According to r²SCAN+rVV10 with HSE06 band edges, I4/mmm Sr4P2O(001) on P63mc ZnO(10-10) has a ΔE_v (film relative to the substrate) of 2.28 eV and a ΔE_c (film relative to the substrate) of 1.66 eV.

According to r²SCAN+rVV10, a (210) slab of maricite sodium cobalt phosphate has a surface ionization potential (semilocal DFT) of 4.86 eV and a surface semilocal EA of 3.04 eV.

At the r2SCAN level, CaAu3Sn3 (P2_1/m, No. 11) shows a Fermi-level DOS including spin-orbit effects of 0.38 per eV per atom.

At the HSE06 level, SrPbO3 (R-3) shows a calculated band gap of 2.75 eV. Measurements on SrPbO3 (Pnma) find a band gap of 1.76 eV (optical).

At the r2SCAN level, LuCu2O4 (I41/a) shows an energy above hull (E_hull) of 0.0 meV per atom, a cohesive energy of 5.24 eV per atom and a density ρ of 8.26 g cm⁻³.

According to HSE06 + SOC, positive charge carriers (holes) in Nb2Se9 (P-1, No. 2) has a peak thermoelectric power factor per relaxation time at 300 K of 6.6 ×10¹⁰ W/(m K² s), a peak thermoelectric power factor per relaxation time at 600 K of 9.8 ×10¹⁰ W/(m K² s) and a peak thermoelectric power factor per relaxation time at 900 K of 10 ×10¹⁰ W/(m K² s).

At the mBEEF level, CsRbSe (P4_2/mmc, No. 131) shows a calculated band gap of 2.17 eV.

At the r2SCAN level, HfCuGaGe (P4/nmm, No. 129) shows a bulk modulus of 124 GPa.